DFT results

* chromium trifluoride [R-3c], Cr 2p core level, reference: chromium, in space group 229: r2SCAN initial state part of the shift -1.37 eV
* quadruple perovskite SrCu3Sn4O12, Cu 2p core level, reference: copper, in space group 225: r2SCAN (remark: Divalent Cu's line probably comes out about 1.5 eV too low, so even the shift's sign may be wrong) initial state part of the shift -0.74 eV
* pentavanadium octasulfide [C2/m], V 2p core level, reference: vanadium, in space group 229: r2SCAN initial state part of the shift 0.66 eV